Simulation summary

When amorphous Ba0.9Lu0.1O1.05 on top of 4H-SiC is calculated with r2SCAN with hybrid band edges (remark: a learned potential made the glass; this method failed a lab check: barrier for electrons), the electron barrier is -0.508 eV.

When hexagonal Th2Mn12P7 (P-6) is calculated with r²SCAN, the electrons per atom (filled shells, P 3p) is 3.9 and the band centre from the Fermi level (filled shells, P 3p) is -4.74 eV.

We ran SevenNet-0 (machine-learned potential) on orthorhombic V4Ni (Fmmm) and found that its lowest optical phonon at the zone centre (negative if imaginary) is 69.54 cm⁻¹.

When orthorhombic K2ZnI2Br2 (Ama2) is calculated with r2SCAN+rVV10, the theoretical least direct gap with spin-orbit coupling is 3.97 eV.

When tetragonal Al4AsS3 (I4/mmm) (under uniaxial strain of +3.6% in the [001] direction) is calculated with TM, the volume is 17.2 Å³/atom.

When monoclinic Cs2LaBiS4 (P2/m) is calculated with r2SCAN+rVV10, the mean electron effective mass is 0.43 m_e.

When InAl3Ga3P4Sb3 (Cm) (-3% biaxial strain in the (001) plane) is calculated with r2SCAN+SOC, the theoretical smallest direct gap is 0.560 eV.

We ran DD-RSH-CAM on Zr on Sc's site in MgSc2S4 (Fd-3m) (remark: further charges may be stable) and found that its transition level above valence band (+1/0) is 2.70 eV and its transition level below conduction band (+1/0) is 0.54 eV.

In experiments on Na2Te2O5 (C2/c), the volume is 15.02 Å³/atom (diffraction). We ran r²SCAN on Na2Te2O5 (C2/c) and found that its volume is 15.2 Å³/atom.

When non-crystalline (SiO2)0.494(B2O3)0.205(CaO)0.301 is calculated with r2SCAN+rVV10 (remark: a learned potential made the glass), the harmonic heat capacity (500 K) is 0.998 J/(g K) and the harmonic heat capacity (600 K) is 1.06 J/(g K).

We ran r2SCAN+rVV10 on the (201) facet of tetragonal K2SnBr6 (P4/mnc) (half a layer of Br termination above half a layer of Br, half a layer of K2Br2, half a layer of Br, Sn, half a layer of Br and K2Br2, from the bulk band edges) and found that its surface electron affinity is 5.09 eV.

When orthorhombic La2PtCu5 (Cmcm) is calculated with r²SCAN, the electrons per atom (filled shells, La 5d) is 2.3, the band centre from the Fermi level (filled shells, La 5d) is -2.80 eV, the electrons per atom (filled shells, La 4f) is 0.2, the band centre from the Fermi level (filled shells, La 4f) is -2.26 eV, the electrons per atom (filled shells, Pt 5d) is 9.0 and the band centre from the Fermi level (filled shells, Pt 5d) is -3.26 eV.

When the point defect O_Se in pyrite-type MgSe2 is calculated with r2SCAN with HSE06 band edges, the zero phonon line (hole capture at charge -2) is 1.46 eV, the relaxation energy (hole capture at charge -2) is 0.50 eV, the mean phonon energy (hole capture at charge -2) is 24 meV, the lower bound on the Huang Rhys factor (hole capture at charge -2) is 20.9, the classical barrier to nonradiative capture (hole capture at charge -2) is 0.46 eV and the emission peak if radiative (hole capture at charge -2) is 0.96 eV.

We ran r²SCAN on orthorhombic Ag4ZnGa (Pnma) and found that its quadrupole coupling size (Ga) is 20.2 MHz and its highest NQR line (Ga) is 10.4 MHz.

Measurements on unstrained CoSi2 (Fm-3m) find a volume of 12.87 Å³/atom (diffraction). When fluorite-type CoSi2 (Fm-3m) (+1% biaxial strain in the (001) plane) is calculated with OFR2, the volume is 12.6 Å³/atom.

We ran r²SCAN on hexagonal ScAlSi (P-62m) and found that its unscreened plasma energy of free electrons is 2.59 eV, its least unscreened plasma energy over polarisations is 2.41 eV, its lowest plasmon is 16.41 eV, its sunlight absorbed by an opaque piece is 42 %, its daylight through a 10 nm film is 18 % and its width of hyperbolic range is 0.00 eV.

We ran r²SCAN on YScIrZn (F-43m) and found that its unscreened plasma energy of free electrons is 5.01 eV, its lowest plasmon is 13.63 eV, its sunlight absorbed by an opaque piece is 45 %, its daylight through a 10 nm film is 46 % and its mean interband ε2 from 800 to 2500 nm is 29.

When the point defect Cl_O in pyrochlore Y2Ge2O7 (Fd-3m) (48f site at (0.42, 0.12, 0.12), most favorable growth conditions for the defect) is calculated with r2SCAN with HSE06 band edges, the formation energy with Fermi level at valence band top (charge +1) is -0.29 eV and the formation energy with Fermi level at valence band top (charge -1) is 9.95 eV.

When NaLi8Sb3 (P-3m1) is calculated with optB86b-vdW, the volume is 18.1 Å³/atom.

We ran r2SCAN+rVV10 with HSE06 band edges on the Pmmn CrSBr(001)/Pm-3m BaSnO3(110) heterojunction and found that its valence offset (film less substrate) is 0.729 eV and its conduction offset (film less substrate) is -0.122 eV.

When Sc3IrC4 (Immm) is calculated with r²SCAN, the resistivity times mean free path along worst axis is 75.4 ×10⁻¹⁶ Ω m².

When the Pnnm RuSb2(110)/P-43m Cu3TaSe4(110) heterojunction is calculated with r2SCAN+rVV10 with HSE06 band edges, the valence offset (film less substrate) is 0.60 eV and the conduction offset (film less substrate) is -1.27 eV.

We ran r2SCAN+rVV10 on orthorhombic BaGdAgSeS2 (Cmcm) and found that its nearest neighbours (Ag–S) is 2.50 Å, its nearest neighbours (Ag–Se) is 2.63 Å, its nearest neighbours (Gd–S) is 2.83 Å and its nearest neighbours (Ba–Se) is 3.18 Å.

We ran rSCAN on tetragonal PbSiO4 (I-4) and found that its volume is 17.8 Å³/atom.